Task: estimate the PBEsol+DMFT at 600 K result for tetragonal bilayer strontium ruthenate (Sr3Ru2O7).
Answer: magnetic-ion share of the DMFT DOS at the gap edge where that share is smaller (0 if gapless or if a wide band sets the gap) 0.0 % and electronic heat capacity coefficient by DMFT 64 mJ/(mol K²)
As measured, Sr3Ru2O7 (Ccce) has a Sommerfeld coefficient of 220 mJ/(mol K²) (zero field, specific heat).

Q: What does PBEsol give for galena (lead sulfide) (PbS) (Fm3̄m, #225)?
A: The orientation-averaged linear thermal expansion coefficient α_L(300 K) is 19.77 10⁻⁶/K, the Grüneisen coefficient at a temperature of 300 K is 2.301, the isobaric heat capacity at 300 K is 50.32 J/(mol K) and the standard entropy at 298.15 K is 89.58 J/(mol K).
Experiment gives PbS (Fm-3m) a linear thermal expansion coefficient of 19 10⁻⁶/K (cubic, single crystal), a Grüneisen parameter of 1.9 (polycrystal, 340 K, approximate value), a heat capacity of 49.6 J/(mol K) (galena, 273 K) and a standard entropy of 91.2 J/(mol K) (298.15 K, evaluated compilation).